Calculated properties

tetragonal PbAlSrH (P4/nmm) / r²SCANh / volume: 22 Å³ per atom
CsCl-type AuMg / EAM (force field) / volume: 19 Å³ per atom [expt.: volume 17.48 Å³/atom (diffraction)]
TmMnAl3 (Pnma) / GGA-PBE / volume: 18 Å³ per atom
cubic lithium barium fluoride (LiBaF3) (Pm-3m) / PET-MAD-S 1.6 (machine-learned potential) / volume: 13 Å³ per atom
hexagonal PdYSi (P-6m2) / r2SCAN meta-GGA / volume: 19 Å³ per atom
orthorhombic AlTlSBr2 (Immm) / r²SCAN+rVV10 / volume: 30 Å³ per atom
SrMgGe (P-6m2) / PET-OMat-S (machine-learned potential) / volume: 29 Å³ per atom
cubic Ca3GeN (Pm-3m) / GGA-PBE / volume: 22 Å³ per atom [expt.: volume 21.53 Å³/atom (diffraction)]
Ra2Bi (I4/mmm) / r²SCAN+rVV10 / volume: 49 Å³ per atom
trigonal Mg3IBr5 (P31m) / r²SCAN+rVV10 / volume: 28 Å³ per atom
rhombohedral NiLiF3 (R-3) / r²SCAN+U / volume: 10 Å³ per atom
hexagonal Ni4CeB (P6/mmm) / r2SCAN meta-GGA / volume: 12 Å³ per atom
rhombohedral CuBe (R-3m) / GGA-PBEsol / volume: 9 Å³ per atom [expt.: CuBe (Pm-3m): volume 9.82 Å³/atom (diffraction)]
trigonal Ti2Sc2B5C (P-3m1) / r2SCAN meta-GGA / volume: 10 Å³ per atom
ZrCoH3 (Cmcm) / r²SCAN+rVV10 / volume: 8 Å³ per atom
trigonal Al4Co2Ca4Si9 (P-3m1) / r2SCAN meta-GGA / volume: 19 Å³ per atom